DFT results

| crystal | space group | system | theory | calculated VBM–CBM gap [eV] | lab value |
|---|---|---|---|---|---|
| Bi3 O2 S3 | I4/mmm | 3 GPa | LDA | 0.16 | - |
| Be1 Na1 P1 | P4/nmm | - | r2SCAN+D3(BJ)-ATM | 1.94 | - |
| cobalt(II) antimonate (CoSb2O6) | P-31m | - | r2SCAN+U | 2.37 | CoSb2O6 (P42/mnm): optical gap = 1.82 eV (powder, UV-visible spectroscopy) |
| Pa1 Pb1 Rb1 S4 | Imma | - | HSE06 | 2.04 | - |